When triclinic BiB4O6(OH)3 (P-1, triclinic) is calculated with r²SCAN shifted to the HSE06 gap with spin–orbit coupling, the refractive index at 589 nm in a direction 44° from the a axis is 1.70, the n (λ = 589 nm, E at 26° to c) is 1.74 and the n(589 nm) at 47° from the b axis is 1.82.

We ran r²SCAN+rVV10 on P21/c La2Si2O7(011) on I41/a CaMoO4(001) and found that its W_sep is 0.72 J/m2, its shortest interfacial contact distance is 2.37 Å and its interfacial dipole shift is -1.89 eV.

When monoclinic Co3RuB4 (Pm, monoclinic) is calculated with r2SCAN meta-GGA, the largest atomic magnetic moment is 0.71 μ_B, the magnetization is 0.00 T, the unsigned degree of spin polarisation at E_F is 0.00 % and the E(lowest non-FM order) − E(FM) is -4 meV per magnetic atom.

We ran r2SCAN meta-GGA on tetragonal Ca2CuN2 (I4/mmm, tetragonal) and found that its mean interband ε″ (800–2500 nm) is 7.2.

When Mn5GeB2 (I4/mcm) is calculated with r2SCAN meta-GGA, the magnetization is 1.44 T and the P(E_F) is 25 %.

When CsHgInF6 (P312) is calculated with PET-MAD-S 1.6 (machine-learned potential), the c44 is 10.18 GPa, the Poisson's ratio (Hill) is 0.374, the isotropic aggregate V_P is 2.752 km/s, the transverse sound velocity v_t of the polycrystalline aggregate is 1.233 km/s and the Debye temperature Θ_D from the average sound velocity is 148.8 K.

When the triclinic Gd5Y11O24 (-311) surface (P1, triclinic) (outermost layer 3 O, subsurface 3 O, 3 O, 3 O and Gd3Y3, from the bulk band edges) is calculated with HSE06 hybrid DFT, the valence band maximum below the vacuum level is 6.73 eV.

When Si substituting for B in tetragonal Cu2AlBS4 (I-4, tetragonal) (at the defect's most favorable μ limit) is calculated with r²SCAN with HSE06 band edges, the formation energy E_f of the defect with charge +1 for a Fermi level at the top of the valence band is -0.24 eV, the formation energy E_f of the defect with charge 0 for a Fermi level at the top of the valence band is 2.42 eV and the formation energy E_f of the defect with charge -1 for a Fermi level at the top of the valence band is 4.55 eV.

When monoclinic RbAu(IO3)4 (C2, monoclinic) is calculated with HSE06 hybrid DFT, the calculated E_g (direct) is 3.75 eV, the calculated band gap with SOC is 3.77 eV and the calculated smallest direct gap including spin–orbit coupling (SOC) is 3.79 eV. When RbAu(IO3)4 (C2) is measured, the band gap is 2.5 eV.

When WOF3 (P212121) (at 300 K) is calculated with r²SCAN+U, the median mean free path (MFP) of heat-conducting phonons is 19 nm, the v_median of heat-carrying phonons is 1.9 km/s and the τ_median of heat-conducting phonons is 9.8 ps.

We ran r2SCAN meta-GGA on tetragonal Sr2Pt4SbAs3 (P-4m2, tetragonal) and found that its D(E_F) with spin-orbit interaction is 0.51 per eV per atom.

We ran r2SCAN meta-GGA on monoclinic Y2RuO6 (P2_1/c, monoclinic) and found that its cell volume per atom is 12.8 Å^3/atom.

We ran PET-OMAD-S (machine-learned potential) on tetragonal Ti5Ru3 (P4/mmm, tetragonal) and found that its cell volume per atom is 14.6 Å^3/atom.

When Ba3SrMg2Ir2O12 (Pn-3m) is calculated with r2SCAN meta-GGA (remark: the magnetic order is undecided), the largest atomic magnetic moment is 1.10 μ_B and the magnetization is 0.00 T.

We ran perturbation theory (r²SCAN) on monoclinic Ag2ZnIn2S5 (Cm, monoclinic) and found that its ε_∞ (AMSET input) is 6.5.

When hexagonal SrAl12O19 (P6_3mc, hexagonal) (T = 600 K) is calculated with r2SCAN meta-GGA, the median mean free path (MFP) of heat-conducting phonons is 6.1 nm, the v_median of heat-carrying phonons is 4.4 km/s and the τ_median of heat-conducting phonons is 1.5 ps.